Calculated properties

DFT-r2SCAN predicts that Ti₂Ag (I4/mmm, tetragonal) (biaxial ε_∥ = -1.5%, (001) plane) has a V/N of 17.0 Å3/atom. DFT (LDA) predicts that rocksalt indium mononitride has a V/N of 12.1 Å3/atom. As measured, InN (P63mc) has a volume of 15.39 Å³/atom (diffraction). DFT-r2SCAN predicts that Cs₃Mn₄Fe₂Sb₆ (C2/m, monoclinic) has a V/N of 31.0 Å3/atom. DFT (LDA) predicts that gallium monoarsenide has a V/N of 22.2 Å3/atom. Experimentally, GaAs (F-43m) has a volume of 22.59 Å³/atom (diffraction).